DFT results

Ti₂N₂Se (P6₃/mmc, No. 194)
functional: DFT (r2SCAN)
bulk modulus: 165 GPa

La₆Al₂GeS₁₄ (P3, No. 143), absolute temperature 300 K
functional: DFT (r2SCAN)
frequency below which heat is carried (50%): 36 cm-1
frequency below which heat is carried (90%): 66 cm-1

YRuB₄ (Pbam, No. 55)
functional: DFT (r2SCAN)
states at the Fermi level per eV per atom of its element (Y 4d): 0.11
states at the Fermi level per eV per atom of its element (Ru 4d): 0.38
states at the Fermi level per eV per atom of its element (B 2p): 0.070

NiTi₆N₇ (I4/mmm, No. 139)
functional: PBEsol+DMFT at 600 K with a fixed double counting
magnetic ions' share of the states at the poorer edge of the gap by DMFT, taken as 0 if there is no gap or a wide band sets it: 0.00 %

FrOs2O6 (Fd-3m), 189Os Mössbauer spectrum
functional: DFT (r2SCAN)
isomer shift against a source of ¹⁸⁹Ir (Os): -0.33 mm/s

Ag₂In₈Ga₃ (Cmmm, No. 65)
functional: DFT (r2SCAN)
states at the Fermi level: 0.43 per eV per atom

ScVO₄ (P2/c, No. 13), -0.8% strain applied along the [010] axis
functional: r2SCANh
theoretical band gap: 3.06 eV
experiment: unstrained ScVO4 (I41/amd): optical gap = 3.49 eV (77 K, lowest band of the luminescence excitation spectrum)

Ti₂OsTe₄ (Cm, No. 8)
functional: r2SCAN+rVV10
remark: the magnetic order is undecided
largest atomic moment: 1.31 μB
magnetisation: 0.00 T
size of the spin polarisation at Fermi level: 0.00 %
lead of parallel spins over the best other order: -1.9 meV per magnetic atom

Ac₂BiHO (I-4m2, No. 119)
functional: DFT (r2SCAN)
mean Bader basin volume (Ac): 25.3 Å³
mean Bader basin volume (Bi): 46.1 Å³
mean Bader basin volume (O): 15.6 Å³
mean Bader basin volume (H): 9.9 Å³

La₂RhCu₃Ge₄ (P-4m2, No. 115)
functional: DFT (r2SCAN)
volume: 18.3 Å³ per atom

hafnon (HfSiO₄), complex of a fluorine atom occupying an oxygen lattice site and a vacancy on the hafnium sublattice
functional: DFT (r2SCAN)
remark: the host may rearrange around F_O–v_Hf(+1)
transition level above valence band (+1/-1): 0.52 eV

YbHfRh₂ (P4/mmm, No. 123)
functional: DFT (r2SCAN)
sizes of spin moments (with spin-orbit coupling, Yb): 0.22 μB
net spin moment (with spin-orbit coupling): 0.23 μB per formula unit

Ca₅Ge₃H (I4/mcm, No. 140), neutral vacancy on the hydrogen sublattice, 36-atom supercell, elemental reference states
functional: SOGGA11
remark: doubtful: it includes the strain energy of another functional's geometry
formation energy: 0.21 eV

BaSrCuZn (R3m, No. 160)
functional: SevenNet-l3i5 (machine-learned potential)
shear modulus (Hill average): 4.72 GPa
Young's modulus (Hill average): 11.97 GPa
elastic constant C11: 40.78 GPa
elastic constant C12: 12.70 GPa
elastic constant C13: 1.64 GPa
elastic constant C33: 4.22 GPa

ordered NiSn₁.₂₅Ge₀.₇₅ (P-43m, No. 215), +2.4% strain applied along the [001] axis
functional: DFT-LDA
energy relative to the unstrained cell: 3.965 meV/atom
uniaxial stress, positive in tension: 3.092 GPa

BaSrMnS3 (Pnma)
functional: r2SCAN+rVV10
mean on site force constant (Ba): 89 N/m
mean on site force constant (Sr): 71 N/m
mean on site force constant (Mn): 113 N/m
mean on site force constant (S): 91 N/m

Nb₂AlC (R-3m, No. 166), +1.5% biaxial strain parallel to (0001)
functional: DFT (PBEsol)
lowest optical phonon at the zone centre (negative if imaginary): 171.3 cm⁻¹

Y5Ga2Ge2 (Cmce)
functional: DFT (r2SCAN)
nearest neighbours (Ga–Ga): 2.59 Å
nearest neighbours (Y–Ge): 2.98 Å

Ti₈In₂C₃N₃ (P-3m1, No. 164)
functional: DFT (r2SCAN)
unscreened plasma energy of free electrons: 2.22 eV
least unscreened plasma energy over polarisations: 1.49 eV
lowest plasmon: 13.15 eV
plasmonic quality −ε1/ε2 at 633 nm: 0.00
sunlight absorbed by an opaque piece: 45 %
daylight through a 10 nm film: 24 %

Sr3Ge2Se7 (P21/c), (100) surface
functional: r2SCAN+rVV10
surface ionization energy: 5.44 eV

Cu₂NiO₃ (Pmmn, No. 59)
functional: r2SCAN+U
isochoric specific heat at 298 K: 0.519 J/(g K)

NbVB₄ (Pmma, No. 51), 2/2 superlattice
functional: DFT (r2SCAN)
density of states within about 0.4 eV of the Fermi level: 0.412 states/eV per atom

(10-10)-oriented Sc₃O surface (P6₃/mcm, No. 193), terminated by Sc over Sc
functional: DFT (r2SCAN)
work function: 3.07 eV

(111)-oriented Zr₆PtGa surface (Pm-3, No. 200)
functional: DFT (r2SCAN)
remark: on (111), with the saddle 0.83 eV below the gas
barrier to splitting gaseous H2S in r2SCAN: 0.00 eV

CeCoSi₂ (Cmcm, No. 63)
functional: MS1
density of states within about 0.2 eV of the Fermi level: 0.930 states/eV per atom
spin polarisation near the Fermi level: 59.39 %
largest spin moment on one atom: 0.709 μB

Mg₃MnS₄ (P-43m, No. 215)
functional: DFT (r2SCAN)
largest spin moment within a sphere: 4.24 μB

Ba3Th2PuN6 (C2/m)
functional: DFT (r2SCAN)
states at the Fermi level: 0.014 per eV per atom

VRuIrGa (F-43m, No. 216), at a pressure of 3 GPa
functional: MACE-MPA-0 (machine-learned potential)
volume: 13.6 Å³ per atom

Gd₃NpO₄Br₄ (Amm2, No. 38)
functional: r2SCAN+rVV10
formation energy: -3.14 eV per atom

bilayer with zirconium diselenide on top of WTeSe
functional: HSE06 with r2SCAN's spin-orbit shift
theoretical lower sheet's gap: 1.49 eV
theoretical upper sheet's gap: 1.08 eV

Zr2FeCo3 (R-3m)
functional: r2SCAN with spin–orbit coupling
orbital moments (spins along c, Co): 0.084 μB
orbital moments (spins along a, Fe): 0.046 μB
orbital moments (spins along a, Co): 0.081 μB

stannite-type Cu₂CoSnS₄
functional: DFT (r2SCAN)
electron density of states mass: 4.5 m_e
effective density of conduction states at 300 K: 2.4e+20 per cm³
distance to the next conduction band of its spin: 0.16 eV
hole mass: 1.1 m_e
hole density of states mass: 1.3 m_e
effective density of valence states at 300 K: 3.8e+19 per cm³
experiment: hole mass = 0.47 m_e (polycrystal, 1.7e+18 carriers per cm³, 298 K, density-of-states mass from Seebeck and Hall data)